{"compound": "Cs2CdNiF6", "space_group": "Fm-3m", "method": "r2SCAN+U", "energy separation to the next valence band of the same spin [eV]": 0.18}
{"compound": "Zr2GeSeS4", "space_group": "P21/m", "method": "DFT-HSE06", "calculated band gap [eV]": 1.14}
{"compound": "YScAuAg", "space_group": "F-43m", "system": "(110) surface, 4.9 Å film", "method": "DFT-r2SCAN", "average nearest-neighbor distance ⟨d_NN⟩ [angstrom]": 2.776, "film thickness measured between the outermost atomic centers [angstrom]": 2.954, "shortest interatomic distance d_min [angstrom]": 2.700}
{"compound": "MnFe3Si4", "space_group": "R3", "system": "double counting: fixed, bands: r2scan, kelvin: 600", "method": "r2SCAN+DMFT at 600 K with a fixed double counting, paramagnetic", "gap in the paramagnetic DMFT spectral function [eV]": 0.0}
{"compound": "Re2GaAlSi2", "space_group": "P4mm", "system": "(101) surface", "method": "DFT-r2SCAN", "remark": "may be polar", "surface energy σ [J/m2]": 2.54}
{"compound": "graphite (C)", "space_group": "P63/mmc", "system": "uniaxially strained by +1% along [1-100]", "method": "r2SCAN+rVV10", "atomic volume [Å^3/atom]": 8.8, "measured": "unstrained C (P63/mmc): volume 8.82 Å³/atom (diffraction)"}
{"compound": "(11-20)-oriented RbZnP surface", "space_group": "P-6m2", "system": "8.1 Å thin film", "method": "DFT-PBEsol", "calculated minimum direct band gap [eV]": 1.309}
{"compound": "Ba2Ag2SbP", "space_group": "P-6m2", "system": "holes", "method": "r2SCAN + SOC", "remark": "The undoped crystal's own electrons and holes change the coefficient by 10 μV/K or more up to 10¹⁸ per cm³ at 300 K, up to 10¹⁹ at 600 K and up to 10²⁰ at 900 K, and the second set's often at heavier doping and lower temperature too. Those values hang on the gap, and on giving electrons and holes the same relaxation time. r2SCAN usually makes a gap too narrow. HSE06 gives these bands a gap of 0.38 eV", "peak τ-scaled power factor σS²/τ at 300 K under the constraint abs(S) ≥ 100 μV K⁻¹ [×10¹⁰ W/(m K² s)]": 2.1, "peak τ-scaled power factor σS²/τ at 600 K under the constraint abs(S) ≥ 100 μV K⁻¹ [×10¹⁰ W/(m K² s)]": 10, "peak τ-scaled power factor σS²/τ at 900 K under the constraint abs(S) ≥ 100 μV K⁻¹ [×10¹⁰ W/(m K² s)]": 20}